DFT results

La$_{4}$Te$_{7}$ in P$\bar{4}$2m was studied in r2SCAN+rVV10, where its G equals 28.6 GPa, its elastic modulus (E) equals 73.1 GPa, its Poisson's ratio equals 0.28, its D$_{calc}$ equals 6.52 g/cm3, its inverse volume compressibility equals 54.5 GPa and its universal anisotropic index equals 0.10.
Within r2SCANh, Ba2ZnWO6 in Fm-3m is found to have a V/N of 13.3 Å^3/atom. Measurements on it find a volume of 13.37 Å³/atom (diffraction).
Within r²SCAN, Pt$_{12}$Mn$_{3}$Ta in P4/mmm is found to have a worst-axis ρ$_{0λ}$ of 18.5 ×10⁻¹⁶ Ω m² and a spin polarization of the current of -3 %.
SrTe$_{3}$O$_{8}$ in C2/c was studied in r²SCAN, where its minimum Te–O interatomic distance equals 1.87 Å and its minimum Sr–O interatomic distance equals 2.49 Å.
Zn8Ga15ZrO32 in R-3m was studied in r2SCANh, where its V/N equals 10.5 Å^3/atom.
Within r²SCAN, Bi$_{2}$YbO$_{4}$Cl in P4/mmm is found to have a magnitude of the O quadrupole coupling constant of 3.58 MHz, an O NQR frequency ν$_{NQR}$ (highest line) of 0.957 MHz, a V$_{zz}$ at the Cl nucleus of 0.96 ×10²¹ V/m², an asymmetry parameter of the electric field gradient at Cl of 0.00, a magnitude of the Cl quadrupole coupling constant of 1.91 MHz and a Cl NQR frequency ν$_{NQR}$ (highest line) of 0.953 MHz.
Within r²SCAN, SnPdY in Pnma is found to have a G of 42.4 GPa, an elastic modulus (E) of 112 GPa, a Poisson's ratio of 0.31, a D$_{calc}$ of 7.88 g/cm3, an inverse volume compressibility of 98.8 GPa and a universal anisotropic index of 0.29.
PtNi$_{3}$Ba$_{8}$ in R$\bar{3}$m was studied in PBEsol, where its ΔE$_{f}$ equals -0.11 eV per atom.
Within r²SCAN, Ru 3d core-level photoemission in In$_{3}$Ru in P4$_{2}$/mnm (reference: ruthenium, in space group 194) is found to have a binding energy below the valence band edge of 279.13 eV, a core-level ΔE$_{b}$ of -0.87 eV, an initial-state component of the XPS chemical shift of -1.19 eV and a screening contribution to the core-level shift of 0.32 eV.
Within r²SCAN, TaInZn$_{2}$N$_{4}$ in Pmn2$_{1}$ (evaluated at temperature T = 300 K) is found to have a phonon frequency at which cumulative κ$_{lat}$ reaches 50% of the total of 60 cm^-1 and a phonon frequency at which cumulative κ$_{lat}$ reaches 90% of the total of 149 cm^-1.
zinc sulfide in P6$_{3}$/mmc was studied in r²SCAN, where its D$_{calc}$ equals 3.442 g/cm3, its average nearest-neighbor distance equals 2.240 Å, its a equals 3.864 Å, its unit cell dimension c equals 21.81 Å and its first-shell ⟨d⟩ at the Zn site equals 2.388 Å. When ZnS (phase not stated) is measured, the density is 4.087 g/cm³ (298 K).
Pd$_{3}$NiO$_{6}$ in Pbam (start: r²SCAN+U) was studied in G0W0 from r2SCAN+U with spin-orbit coupling, where its CBM spin splitting (G0W0+SOC, r²SCAN+U starting point) equals 0.00 eV.
Within r²SCAN, ZnAg$_{2}$Sc$_{3}$ in P4/mmm is found to have a calculated bandgap energy of 0.00 eV.
Within r²SCAN, AlTiHf in P6$_{3}$/mmc is found to have a wavelength at the reflectance minimum of 420 nm and a reflectance at the dip of 48 %.
F$_{\mathrm{S}}$ in zirconium trisulfide in Cmcm (Wyckoff position 4c at (0, 0.72, 0.25), growth conditions giving the defect its lowest formation energy) was studied in r2SCAN+rVV10 with HSE06 band edges, where its energy of formation for net charge +1 with the electron chemical potential at the VBM equals 0.20 eV and its energy of formation for net charge -1 with the electron chemical potential at the VBM equals 3.14 eV.
CrMgCl$_{4}$ in C2/c was studied in r2SCAN+U+rVV10, where its avg. Bader charge (Mg) equals 1.74 e, its avg. Bader charge (Cr) equals 1.38 e and its avg. Bader charge (Cl) equals -0.78 e.